r²SCAN run on titanium tantalum nitride TiTaN₂ (No. 123) finished: incompressibility = 328 GPa
r2SCAN+U run on Sr3Fe2NbO9 (P-3m1) finished: incompressibility = 169 GPa
r²SCAN run on Rh₄Ge₃As (No. 6) finished: incompressibility = 178 GPa
GGA-PBEsol run on ordered Hf₀.₅Zr₀.₅TaSi (No. 42) finished: incompressibility = 181 GPa
LDA run on Ba₂GeTe₃ (No. 164), in the Ba₂SnTe₃ lattice finished: incompressibility = 36 GPa
r²SCAN run on molybdenum nickel phosphide MoNiP (No. 189) finished: incompressibility = 257 GPa
r²SCAN run on Cu2CdSiSe3S (Cm) finished: incompressibility = 70 GPa
GGA-PBEsol run on ordered Sc₀.₈₇₅Al₀.₁₂₅N (No. 139) finished: incompressibility = 214 GPa
r2SCAN+rVV10 run on barium rhodium copper nitride Ba₂RhCuN (No. 123) finished: incompressibility = 64 GPa
GGA-PBEsol run on ordered InSb₀.₆As₀.₄ (No. 5) finished: incompressibility = 47 GPa
r²SCAN run on CoInSn (Fddd) finished: incompressibility = 72 GPa
GGA-PBEsol run on rocksalt GaP (No. 225) finished: incompressibility = 99 GPa [experiment: GaP (F-43m): bulk modulus = 88.7 GPa]
r²SCAN run on magnesium ruthenium oxide Mg₃RuO₆ (No. 148) finished: incompressibility = 143 GPa
r²SCAN run on Na5AuAs2 (R-3m) finished: incompressibility = 30 GPa
HSEsol run on permingeatite (Cu₃SbSe₄) finished: incompressibility = 68 GPa
r²SCAN run on gadolinium aluminum garnet (Gd₃Al₅O₁₂) finished: incompressibility = 185 GPa